First-principles data

Calculations on Mg2MnGa3 (Cmcm) with DFT (r2SCAN) yield a ρ of 5.11 g/cm3, a decomposition energy ΔEd (compound minus competing phases) of -15 meV atom⁻¹, a cohesive energy per atom of 2.73 eV/atom and a total DOS at the Fermi energy of 0.32 per eV per atom.

Calculations on tetragonal FeThSi (P4/nmm) with DFT (r2SCAN) yield a largest local moment of 0.95 μ_B and a Fermi-level spin polarization magnitude of 0.0 %.

With HSE06, of the electrons alone, at long wavelengths, we obtain for monoclinic ordered K1.5Li0.5TiO3 (C2/m) a n_max − n_min of 0.190 and an optical index n of 1.947.

Calculations on PbSb2O6 (P-31m) with hybrid DFT (HSE06) yield a theoretical direct band gap of 3.71 eV.

Calculations on ZrSnBr6 (R-3) with r2SCAN+rVV10 yield a ρ of 4.54 g/cm3, a decomposition energy ΔEd (compound minus competing phases) of 27 meV atom⁻¹ and a cohesive energy per atom of 3.57 eV/atom.

With DD-r2SCANH with spin-orbit coupling, we obtain for orthorhombic AlNa3As2 (Ibam) a theoretical VBM–CBM gap of 2.24 eV.

Calculations on CrB-type TaB with DFT (LDA) yield a theoretical VBM–CBM gap of 0.00 eV. When it is measured, the band gap is 0 eV (a metal, no gap).

Calculations on CsCl-type RuGa with DFT (r2SCAN) yield a V/N of 13.5 Å³/atom. In the lab, it shows a volume of 13.64 Å³/atom (diffraction).

Calculations on tetragonal SnPt4MgY4 (P4/mbm) with DFT (r2SCAN) yield a ρ of 9.66 g/cm3, a decomposition energy ΔEd (compound minus competing phases) of 35 meV atom⁻¹, a cohesive energy per atom of 5.58 eV/atom and a total DOS at the Fermi energy of 0.69 per eV per atom.

With DFT (r2SCAN), we obtain for a Cl substitutional on S in monoclinic ordered PtS0.5SeTe0.5 (Cm) (1 in 6) (remark: doubtful: it includes the strain energy of another functional's geometry) an energy of substitution of 0.32 eV.

With hybrid DFT (HSE06), we obtain for zinc-blende BP (F-43m) (-3% uniaxial strain along [111]) a theoretical VBM–CBM gap of 1.80 eV. Experiment gives unstrained BP (F-43m) a band gap of 2.0 eV (300 K).

With DFT (r2SCAN), we obtain for Sr2Mg15Hg2 (R-3m) a flat-surface absorptance averaged over the solar spectrum of 21 %, a −Re(ε)/Im(ε) at a wavelength of 350 nm of 2.48, a reflectance (350 nm) of 79 %, a light transmittance τv of a layer of thickness 10 nm under daylight illumination of 23 %, a difference in %R between polarizations (λ = 350 nm) of 1 points and an intermediate principal plasma energy normalized to the largest of 0.83.